First-principles data

Within HSE06, LuP3O9 (Cc) is found to have a calculated energy band gap of 7.67 eV.
Within r2SCAN, SrNi₂SnSb (#129) is found to have a Fermi-level density of states of 0.53 per eV per atom.
Zr on Lu's site in CaLu2O4 (Pnma) (site 4c at 0.08 0.25 0.89) was studied in r²SCAN with HSE06 band edges (remark: further charges may be stable), where its photoluminescence linewidth at 300 K for recombination of a valence-band hole with the defect in charge state 0 equals 0.66 eV.
CrCdAlF₆ (#149) was studied in PBEsol (remark: doubtful: it relaxed to a cell whose proportions differ from the given one's by over 8%), where its lowest zone-center optical phonon frequency (negative if imaginary) equals -54.35 1/cm.
The hydrogen interstitial in TeSe (#1) (defect formation energy minimized over growth conditions) was studied in r²SCAN+rVV10 with HSE06 band edges, where its E_form at the VBM (q = +1) equals 0.92 eV, its E_form at the VBM (q = 0) equals 1.91 eV and its E_form at the VBM (q = -1) equals 2.40 eV.
Within r2SCAN, MgCu₄As₂ (#136) is found to have a mean imaginary part of the interband dielectric function from 800 to 2500 nm of 13.
Mg₂CdSc₆In₃ (#12) (under biaxial strain of -1.2% in the (100) plane) was studied in PET-MAD-S 1.6 (machine-learned potential), where its E(ε) − E(0) equals 2.405 meV per atom and its average in-plane stress (tensile positive) equals -1.439 GPa.
NaCuS (#194) was studied in HSE06, where its calculated direct band gap equals 1.52 eV.
Hole self-trapping in barium tetragermanate (#150) was studied in r2SCAN (remark: The perfect crystal gains by a distortion that a defect or a carrier set off in another calculation, so it is probably unstable at 0 K, and these numbers are for the undistorted form), where its E_trap equals 0.94 eV, its height of the level above the top of the valence band equals 2.38 eV and its energy cost of the lattice distortion equals 1.44 eV.
Y₅CuSe₄ (#12) was studied in r2SCAN, where its main component Vzz of the EFG tensor at Cu equals 2.78 ×10²¹ V/m², its Cu-site field-gradient asymmetry parameter equals 0.72, its size of the Cu NMR quadrupolar coupling CQ equals 14.8 MHz and its maximum copper nuclear quadrupole resonance (NQR) frequency equals 8.02 MHz.
MgCu2SiS2Se2 (Fmm2) was studied in SevenNet-0 (machine-learned potential), where its ΔHf equals -0.62 eV atom⁻¹.
Within r²SCAN+rVV10, Tl₂PbZrSe₄ (#15) is found to have an E above hull of 0.0 meV per atom, a cohesive energy (E_coh) of 4.04 eV atom⁻¹, a mass density of 7.56 g/cm³ and an energy of formation including the spin-orbit interaction of -0.903 eV atom⁻¹.
Within PBEsol, NbCoP (P31m) is found to have a density of states within about 0.4 eV of the Fermi energy of 0.783 states/eV per atom.
Within SevenNet-0 (machine-learned potential), Al₅GaPN₂Sb₃ (#8) is found to have a bulk modulus of 63 GPa.
Within r²SCAN+rVV10 with HSE06 band edges, cubic Ag₃PO₄ (110) on a cubic CdS (110) substrate is found to have a hole barrier from the film into the substrate of 0.32 eV and an electron barrier from the substrate into the film of -0.02 eV.
Experimentally, Ni3S2 (R32) has a formation enthalpy of -216.3 kJ/mol, or -0.4484 eV/atom (heazlewoodite, 298.15 K). Ni3S2 (R32) was studied in HSE06+D3 (remark: D3 may have made this false), where its ΔHf equals -0.44 eV atom⁻¹.
Within PBEsol, BaCaIn₂Al₂Te₈ (#89) (remark: doubtful) is found to have a static dielectric constant of 14.1.
Within r2SCAN, Pd₈CuAl₂ (#12) (remark: metallic, and in good metals electrons carry most of the heat) is found to have a Pugh ratio (K/G) of 3.52, a longitudinal speed of sound of 4.84 km/s, a S-wave velocity VS of 2.20 km/s, an average acoustic velocity of 2.48 km/s, a characteristic Debye temperature Θ of 303 K and a κph,min of 0.87 W/mK.
In experiments on Cu2HgI4 (I-42m), the band gap is 1.96 eV (film, optical measurement). Within PBEsol, copper(I) tetraiodomercurate(II) (#111) is found to have a calculated energy band gap of 0.31 eV.
Sc₆Ni₂Ru (#71) was studied in r2SCAN, where its 3d-projected local density of states at the Fermi level per eV per scandium atom equals 0.81, its 3d-projected local density of states at the Fermi level per eV per nickel atom equals 0.29 and its 4d-projected local density of states at the Fermi level per eV per ruthenium atom equals 0.20.
Within r2SCAN, CaAu₂GeSe₂S₂ (#5) is found to have a powder SHG coefficient of 12.4 pm/V, a d_max for E(2ω) ∥ E(ω) of 20.8 pm/V and a Miller δ of 0.067 pm/V.
the interface between CuZn (110) and WC-terminated ζ-Fe2N-type W₂C (110) was studied in r²SCAN+rVV10, where its interfacial cleavage energy equals 3.23 J m⁻², its Wad (capped at 2γ_metal) equals 3.23 J m⁻², its equilibrium wetting angle θeq equals 0 ° and its metal–substrate distance equals 1.53 Å.
K₂PbMo₂O₈ (#166) was studied in OFR2 (remark: doubtful), where its CBM effective mass equals 1.53 m₀.
Within r²SCAN+rVV10, Fr₃TcO₄ (#31) is found to have a n(Tc 4d) per atom summed over filled states of 4.7, a VBM-referenced center of mass of the occupied Tc 4d partial DOS of -5.00 eV, a n(O 2p) per atom summed over filled states of 5.0 and a VBM-referenced center of mass of the occupied O 2p partial DOS of -4.34 eV.
A fluorine dopant on a tellurium site in barium telluride (#194) was studied in r²SCAN+rVV10 with HSE06 band edges, where its (+1/0) CTL above the VBM equals 1.95 eV and its (+1/0) CTL below the CBM equals 0.06 eV.
AuSnSe (#62) was studied in r²SCAN+rVV10, where its ωp equals 3.50 eV, its vF,rms equals 6.36 ×10⁵ m/s, its resistivity–mean free path product (ρλ) equals 28.7 ×10⁻¹⁶ Ω m², its lowest plasma frequency ωp equals 2.36 eV, its largest principal plasma frequency equals 4.36 eV and its ρ0λ along the best axis equals 19.5 ×10⁻¹⁶ Ω m².
ZrTi₂In (#123) was studied in r2SCAN, where its unscreened Drude plasma frequency ħω_p equals 2.40 eV, its minimum principal-axis bare plasma energy ħω_p,min equals 2.09 eV, its energy of the lowest plasmon mode equals 14.36 eV, its solar-weighted absorptance of an optically thick sample equals 43 %, its VLT (10 nm film) equals 21 % and its hyperbolic window width equals 0.00 eV.
Within r²SCAN+rVV10, SnBi₂Te (#129) is found to have a calculated band gap including spin-orbit coupling of 0.00 eV.
ZnY₂ (#123) was studied in PBEsol (remark: without LO-TO splitting), where its top zone-centre optical mode equals 149 1/cm.
Pd₃Te₂ (#155) was studied in PBEsol + SOC, where its temperature coefficient of resistance (TCR) at 300 K equals 0.35 % per K, its ρ(77 K) equals 2.9 μΩ cm, its ρ_wire (8 nm, 300 K, best of three axes) equals 37 μΩ cm, its current-weighted average electron MFP ⟨ℓ⟩ at 300 K equals 14 nm, its Drude scattering time τ at 300 K equals 22 fs and its electronic thermal conductivity κe at 300 K estimated using the Wiedemann-Franz law equals 45 W/mK.
K2NiF4-type strontium orthotitanate (under biaxial strain of +0.5% in the (110) plane) was studied in PET-OMAD-S (machine-learned potential), where its E(ε) − E(0) equals 0.558 meV per atom and its average in-plane stress (tensile positive) equals 1.313 GPa.
Fe2Al9 (P21/c) was studied in r2SCAN, where its per-axis rms displacement of Fe atoms from equilibrium at 0 K equals 0.038 Å and its per-axis rms displacement of Al atoms from equilibrium at 0 K equals 0.056 Å.